When CaMg2Se3 (Immm) is calculated with r2SCAN meta-GGA (remark: without LO-TO splitting), the highest zone-center phonon frequency is 245 cm-1.
When ordered Mg3In0.5Al0.5 (P4/mmm, No. 123) is calculated with PET-OMAD-S (machine-learned potential) (remark: without LO-TO splitting), the highest zone-center phonon frequency is 252 cm-1.
When NiCoAsO6 (P-31c, No. 163) is calculated with r²SCAN+U (remark: has imaginary modes; without LO-TO splitting), the highest zone-center phonon frequency is 709 cm-1.
When SnCdSeTe (P4mm, No. 99) is calculated with SevenNet-l3i5 (machine-learned potential) (remark: without LO-TO splitting), the highest zone-center phonon frequency is 127 cm-1.
When Sc3Pb7 (Cmmm, No. 65) is calculated with DFT (PBEsol) (remark: without LO-TO splitting), the highest zone-center phonon frequency is 171 cm-1.
We ran HSE06 hybrid DFT on Hf8CN (Fm-3m, No. 225) (in the Ti8CN lattice) (remark: without LO-TO splitting) and found that its highest zone-center phonon frequency is 779 cm-1.
When SiCl3 (R-3) is calculated with optB88-vdW (remark: without LO-TO splitting), the highest zone-center phonon frequency is 605 cm-1.
When TlZnRhI6 (P312, No. 149) is calculated with r2SCAN meta-GGA (remark: without LO-TO splitting), the highest zone-center phonon frequency is 198 cm-1.
We ran r2SCAN meta-GGA on bismuth metasilicate (C2/c, No. 15) (remark: without LO-TO splitting) and found that its highest zone-center phonon frequency is 941 cm-1.
We ran r²SCAN+U on CaTi2O4 (Cmcm, No. 63) (remark: without LO-TO splitting) and found that its highest zone-center phonon frequency is 726 cm-1.
When Ti2TaNbNi2Ge10 (I4/mmm) is calculated with DFT (PBEsol) (remark: without LO-TO splitting), the highest zone-center phonon frequency is 301 cm-1.
We ran r2SCAN meta-GGA on diiron arsenide (P4/nmm, No. 129) (remark: without LO-TO splitting) and found that its highest zone-center phonon frequency is 283 cm-1.
We ran MACE-MPA-0+D3(BJ) (machine-learned potential) on ZrTiPt2Si2 (P-4m2, No. 115) (remark: without LO-TO splitting) and found that its highest zone-center phonon frequency is 336 cm-1.
We ran PET-OMat-S (machine-learned potential) on Pt2NiRu3 (R3m, No. 160) (remark: without LO-TO splitting) and found that its highest zone-center phonon frequency is 243 cm-1.
When MgY2ScN (P4/mmm) is calculated with DFT (PBEsol) (remark: without LO-TO splitting), the highest zone-center phonon frequency is 419 cm-1.
When ZrAl3-type Pd3In (I4/mmm, No. 139) (-1% [001] uniaxial strain) is calculated with r2SCAN meta-GGA (remark: without LO-TO splitting), the highest zone-center phonon frequency is 202 cm-1.
When Na2LaAgI6 (P-3m1) is calculated with DFT (PBEsol) (remark: without LO-TO splitting), the highest zone-center phonon frequency is 159 cm-1.
When TiZrGe (Ima2, No. 46) is calculated with DFT (PBEsol) (remark: without LO-TO splitting), the highest zone-center phonon frequency is 302 cm-1.
We ran r2SCAN meta-GGA on Al2In2N2PAs (Pmm2, No. 25) (+2% (100) biaxial strain, out-of-plane dimension fixed) (remark: without LO-TO splitting) and found that its highest zone-center phonon frequency is 519 cm-1.
We ran r2SCAN meta-GGA on thiospinel NiRh2S4 (remark: without LO-TO splitting) and found that its highest zone-center phonon frequency is 370 cm-1.
We ran BEEF-vdW on Ta2PtPd (Cmmm) (remark: without LO-TO splitting) and found that its highest zone-center phonon frequency is 196 cm-1.
When Co3Pt2Al3 (R-3m, No. 166) is calculated with EAM (force field) (remark: without LO-TO splitting), the highest zone-center phonon frequency is 313 cm-1.
We ran MACE-MPA-0 (machine-learned potential) on Ti2VGe2Si4 (C222, No. 21) (remark: without LO-TO splitting) and found that its highest zone-center phonon frequency is 369 cm-1.
When SrAg2GaGe (Imm2, No. 44) is calculated with r2SCAN meta-GGA (remark: without LO-TO splitting), the highest zone-center phonon frequency is 204 cm-1.
When In4GaAsSb4 (Imm2, No. 44) (-2.4% (001) biaxial strain) is calculated with PET-OMat-S (machine-learned potential) (remark: without LO-TO splitting), the highest zone-center phonon frequency is 205 cm-1.
Experimentally, SiS2 (bulk chain structure of edge-sharing tetrahedra, Ibam) has a highest zone-centre phonon of 630 cm⁻¹ (Raman). We ran PET-OMAD-S (machine-learned potential) on tetragonal SiS2 (I-42d) (remark: without LO-TO splitting) and found that its highest zone-center phonon frequency is 538 cm-1.
We ran PET-MAD-S 1.6 (machine-learned potential) on Cu6Pb (R-3m, No. 166) (remark: without LO-TO splitting) and found that its highest zone-center phonon frequency is 217 cm-1.
When SrMg2Bi2 (I4/mmm) (-1% biaxial strain in the (001) plane) is calculated with PBEsol+D3 (remark: without LO-TO splitting), the highest zone-center phonon frequency is 269 cm-1.
We ran r2SCAN meta-GGA on TaWTi2C4 (R3m, No. 160) (remark: without LO-TO splitting) and found that its highest zone-center phonon frequency is 714 cm-1.
We ran r²SCAN+U on CoSc2O4 (Fd-3m, No. 227) (remark: without LO-TO splitting) and found that its highest zone-center phonon frequency is 635 cm-1.
We ran DFT (PBEsol) on WMnFeAl (F-43m) (+2% biaxial strain in the (001) plane) (remark: without LO-TO splitting) and found that its highest zone-center phonon frequency is 358 cm-1.
We ran HSE06 hybrid DFT on InSn7 (I-42m, No. 121) (remark: without LO-TO splitting) and found that its highest zone-center phonon frequency is 147 cm-1.